Calculated properties

crystal & space group & system & theory & calculated band gap [eV] & measured \\
\hline
sodium vanadium oxide NaVO₂ & C2/m & - & hybrid DFT (HSE06) & 2.5 & - \\
Ba₃V₁.₃Nb₀.₇O₈ & R3̄m & random substitutional alloy & hybrid DFT (HSE06) & 5.5 & - \\
CdZnSe2 & Cm & - & r²SCAN+SOC & 1.2 & CdZnSe2 (alloy, F-43m): band gap = 2.1 eV (experimental value quoted from Adachi's 2009 compilation) \\
wurtzite InN & P63mc & - & hybrid DFT (HSE06) & 0.7 & band gap = 0.7 eV (wurtzite, 298 K, approximate) \\
potassium chromium hafnium sulfide KCrHfS₄ & P2/m & - & hybrid DFT (HSE06) & 2.2 & - \\
Be₃(AsO₄)₂ & C2/c & - & hybrid DFT (HSE06) & 6.4 & - \\
In₈TeSeS₂ & Pmm2 & 1:1 superlattice & hybrid DFT (HSE06) & 0.0 & - \\
lanthanum zinc nickel oxide La₂ZnNiO₆ & C2/m & - & hybrid DFT (HSE06) & 2.1 & - \\